According to r2SCAN+rVV10, AgCdCl3 (C2/m) has a formation energy relative to the convex hull of 28 meV atom⁻¹, an atomization energy per atom of 2.79 eV/atom and a D_calc of 4.53 g cm⁻³.
At the r2SCAN+rVV10 level, C5H10N2O6 (P21, no. 4) shows an elastic constant C44 of 11.1 GPa, an elastic constant C55 of 6.1 GPa, an elastic constant C66 of 5.7 GPa, an elastic constant C15 of 0.3 GPa, an elastic constant C25 of 3.4 GPa and an elastic constant C35 of 2.6 GPa.
According to WC, the (100) facet of Ga5PAs4 (I-4m2, no. 119) (film thickness 6.0 Å) has a valence band maximum below the vacuum level of 5.1 eV.
According to r2SCAN+rVV10, SrYAuTe2Se (Cmcm, no. 63) has an electron effective mass of 0.70 m_e.
At the r²SCAN level, TiAuGa (P63/mmc, no. 194) shows a magnitude of ms(Ti) with SOC of 0.86 μB.
At the PET-OMat-S+D3(BJ) (machine-learned potential) level, SnHfSSe3 (P3m1, no. 156) shows an E_f of -0.9 eV/atom.
At the r²SCAN level, zinc carbodiimide (ZnCN2) (I-42d, no. 122) (uniaxial strain ε = -0.5% along [110]) (remark: without LO-TO splitting) shows a highest optical phonon frequency at Γ of 2110 1/cm.
At the r2SCAN+rVV10 level, Hf2PtS3Se3 (Cm, no. 8) shows a hole effective mass (harmonic mean over directions) of 0.416 m_e.
At the r²SCAN level, K2H6PbO6 (R-3) shows a cell parameter a of 6.647 Å, a cell parameter along the c axis of 12.82 Å, a D_calc of 3.935 g cm⁻³ and a ⟨dNN⟩ of 1.295 Å. In the lab, K2H6PbO6 (R-3) shows a = 6.621, c = 12.975 Å (diffraction).
At the HSE level, KBaBi (P63/mmc, no. 194) shows a computed band gap Eg of 0.4 eV.
According to r²SCAN, CsSc(SeO3)2 (Pnma, no. 62) has a computed band gap Eg of 4.8 eV. As measured, it has an optical gap of 5.2 eV (298 K, UV-vis diffuse reflectance).
At the r2SCAN shifted to the HSE06 gap level, lanthanum monosilicate (La2SiO5) (P21/c, no. 14) shows a refractive index for 589 nm light polarised at an angle of 22° to the a-axis of 1.87, a refractive index for 589 nm light polarised parallel to the b-axis of 1.87 and a RI at 589 nm (41° from the c axis) of 1.90. As measured, it has a refractive index of 1.875 (at 589 nm, greatest principal value).
At the a dielectric-dependent hybrid with spin–orbit coupling level, PbTiO3/KNbO3 on K0.5Na0.5TaO3(001) shows a valence band discontinuity ΔEv (positive if higher in PbTiO3) of 1.02 eV, a computed band gap Eg of PbTiO3 of 2.47 eV and a computed band gap Eg of KNbO3 of 2.96 eV.
At the r²SCAN level, HoScS3 (Pnma, no. 62) shows a principal component of the electric field gradient at the scandium site of -1.51 ×10²¹ V/m², a Sc quadrupolar asymmetry parameter ηQ of 0.51, a size of the Sc NMR quadrupolar coupling CQ of 8.01 MHz and a position of the highest-frequency peak in the scandium NQR spectrum of 1.67 MHz.
At the r²SCAN level, MgCuIn2 (Cmcm, no. 63) shows a ρλ along the worst axis of 19.5 ×10⁻¹⁶ Ω m².
According to HSE, C_i× in Mg14YSn (Amm2, no. 38) (calculated in a cell of 32 atoms) has a mean density of states in a window of roughly ±0.4 eV centred on EF of 0.355 states/eV per atom.
According to r2SCAN with the gap of G₀W₀@r2SCAN, with independent particles, dicesium tin hexaiodide (Cs2SnI6) (Fm-3m, no. 225) (gap: G0W0, wavelength: 193, period: 100, width: 30, height: 150) has a refractive index n of the film at 193 nm of 2.27 and a film extinction coefficient at 193 nm of 0.59.
At the r²SCAN level, Sn7SiC4Ge4 (Cm, no. 8) shows an E_f of 0.5 eV/atom.
At the r2SCAN with spin–orbit coupling level, holes in Ti4SnO10 (P-1, no. 2) shows a 300 K Seebeck coefficient when doped to 1e+18 carriers per cubic centimeter of 576 uV/K, a 300 K Seebeck coefficient when doped to 1e+19 carriers per cubic centimeter of 378 uV/K, a 300 K Seebeck coefficient when doped to 1e+20 carriers per cubic centimeter of 188 uV/K and a 300 K Seebeck coefficient when doped to 1e+21 carriers per cubic centimeter of 58 uV/K.
At the r²SCAN level, the (001) facet of Li2Cu5AsCl (P4/nmm, no. 129) shows an E_vac − EF of 3.8 eV.
According to r2SCAN with spin–orbit coupling, holes in Ca2MgSi2O7 (P-421m) has a 900 K Seebeck coefficient when doped to 1e+18 carriers per cubic centimeter of 858 uV/K, a 900 K Seebeck coefficient when doped to 1e+19 carriers per cubic centimeter of 659 uV/K, a 900 K Seebeck coefficient when doped to 1e+20 carriers per cubic centimeter of 461 uV/K and a 900 K Seebeck coefficient when doped to 1e+21 carriers per cubic centimeter of 261 uV/K.
According to r2SCAN with HSE06 band edges, V_Ag in Dy3AgGeS7 (P63, no. 173) (in the growth regime where the defect forms most readily) has a defect formation energy at the valence band maximum (q = +1) of -0.21 eV, a defect formation energy at the valence band maximum (q = 0) of 0.19 eV and a defect formation energy at the valence band maximum (q = -1) of 1.04 eV.
At the SevenNet-0+D3(BJ) (machine-learned potential) level, Li6PO5I (F-43m, no. 216) shows a softest optical mode frequency at q = 0 (negative if unstable) of 129.8 1/cm.
At the PET-MAD-S 1.6+D3(BJ) (machine-learned potential) level, YAlF6 (Fm-3m, no. 225) shows a softest optical mode frequency at q = 0 (negative if unstable) of -27.16 1/cm.
At the GGA-PBEsol level, WMn2GaB4 (Pmmm, no. 47) shows a net magnetic moment μ of 0.3 μB/atom.
According to BEEF-vdW, the (101) facet of Co2TlSe2 (I4/mmm, no. 139) (film thickness 7.3 Å) (remark: doubtful: it includes the strain energy of another functional's geometry) has a specific surface energy of 0.4 J/m^2.
According to r²SCAN, La2TeF4 (R-3m, no. 166) has an rms atomic displacement of lanthanum per Cartesian direction at 298 K of 0.078 Å, an rms atomic displacement of tellurium per Cartesian direction at 298 K of 0.089 Å and an rms atomic displacement of fluorine per Cartesian direction at 298 K of 0.106 Å.
According to r²SCAN, Y3Pd2PtSn3 (P-62m, no. 189) has a principal component of the electric field gradient at the yttrium site of -1.58 ×10²¹ V/m², an Y quadrupolar asymmetry parameter ηQ of 0.50, a principal component of the electric field gradient at the palladium site of 12.0 ×10²¹ V/m², a Pd quadrupolar asymmetry parameter ηQ of 0.00, a size of the Pd NMR quadrupolar coupling CQ of 192 MHz and a position of the highest-frequency peak in the palladium NQR spectrum of 57.5 MHz.
According to r2SCAN+U+rVV10, InTi2I6 (C2, no. 5) has a formation energy relative to the convex hull of 54 meV atom⁻¹, a D_calc of 4.67 g cm⁻³ and a ΔEf with SOC of -0.804 eV/atom.
According to r²SCAN, Mn2PtSb6 (P-31m, no. 162) has a ρλ along the worst axis of 39.0 ×10⁻¹⁶ Ω m².
According to r2SCAN+rVV10, Sr2GeSe2S2 (P21/m, no. 11) has a linear pressure coefficient of Eg of -44.1 meV/GPa, a computed volumetric deformation potential of the energy gap of 1.72 eV, a computed aV (lowest direct gap) of 0.23 eV and a bulk modulus B of 38.9 GPa.
At the r²SCAN level, CaZn3Ge2 (C2/m, no. 12) shows an electron occupation of the 3d subshell per zinc atom of 10, a band center ε_3d − EF of occupied Zn states of -8.04 eV, an electron occupation of the 4s subshell per germanium atom of 1.7, a band center ε_4s − EF of occupied Ge states of -9.05 eV, an electron occupation of the 4p subshell per germanium atom of 4.0 and a band center ε_4p − EF of occupied Ge states of -3.31 eV.